DFT results

With RPBE, we obtain for alpha-bismuth ferrite (remark: from a calculation that gave no moduli) an elastic stiffness constant C11 of 162 GPa, an elastic stiffness constant C12 of 84.2 GPa, an elastic stiffness constant C13 of 21.2 GPa, an elastic stiffness constant C33 of 103 GPa, an elastic stiffness constant C44 of 14.4 GPa and an elastic stiffness constant C66 of 39.0 GPa. Experimentally, it has a C11 of 215 GPa (by acoustic pump-probe spectroscopy, on a single crystal) and a C44 of 40 GPa (by acoustic pump-probe spectroscopy, on a single crystal). Calculations on FeNi3 in I4/mmm with r2SCAN yield an interband contribution to ε2 at 3 eV of 13 and an interband contribution to ε2 at 5 eV of 4.9. Calculations on hexagonal Y3CuSnS7 in #173 (calculated at 300 K) with r2SCAN yield a median heat-carrier MFP of 24 nm, a median phonon group velocity (heat-carrying modes) of 2.2 km s⁻¹ and a κ-weighted median phonon relaxation time of 8.8 ps. Calculations on rock-salt cerium arsenide with r2SCAN+rVV10 yield an As 4p-band center vs. EF (occupied states) of -2.09 eV.